Calculated properties

* ordered RhSn0.25Ge0.75 (Pm): r2SCAN meta-GGA cell volume per atom 16.1 Å^3/atom
* TaV2Ni6Mg3 (Cmmm): BEEF-vdW cell volume per atom 13.6 Å^3/atom
* Sr2As (R-3m): optB86b-vdW cell volume per atom 43.0 Å^3/atom
* ZrTi2Pt3Si3 (P3m1), biaxially strained by +1% in the (0001) plane: PET-OMat-S (machine-learned potential) cell volume per atom 18.0 Å^3/atom
* Mo3Cr4 (I4/mmm): r2SCAN meta-GGA cell volume per atom 14.0 Å^3/atom
* CdAs2 (I4122), biaxially strained by -1.6% in the (100) plane: PET-OMAD-S (machine-learned potential) cell volume per atom 24.6 Å^3/atom
* SrP3N6H (P21/c): r2SCAN meta-GGA cell volume per atom 11.7 Å^3/atom
* Sc2MnCo5B2 (P4/mbm): r2SCAN meta-GGA cell volume per atom 11.2 Å^3/atom
* ScCu4ZnAl2 (P4/mmm): r2SCAN meta-GGA cell volume per atom 13.8 Å^3/atom
* W2MoSi3 (P4/nmm): r2SCAN meta-GGA cell volume per atom 14.0 Å^3/atom
* MnPd9Ga2 (P4/mmm): r2SCAN meta-GGA cell volume per atom 14.7 Å^3/atom
* Ti4NbFe (C2/m): r2SCAN meta-GGA cell volume per atom 15.8 Å^3/atom
* TaS2 (R-3m), under uniaxial strain of -1.6% in the [1-100] direction: r2SCAN+D3(BJ) cell volume per atom 19.5 Å^3/atom; vs expt.: unstrained TaS2 (Fmm2): volume 35.06 Å³/atom (diffraction)
* Ta6CrPt (I4/mmm): r2SCAN meta-GGA cell volume per atom 16.9 Å^3/atom
* ZrNiB4 (Cmmm): PET-OMat-S (machine-learned potential) cell volume per atom 8.9 Å^3/atom
* Sr3Mg4La (P4/mmm): DFT (PBEsol) cell volume per atom 33.7 Å^3/atom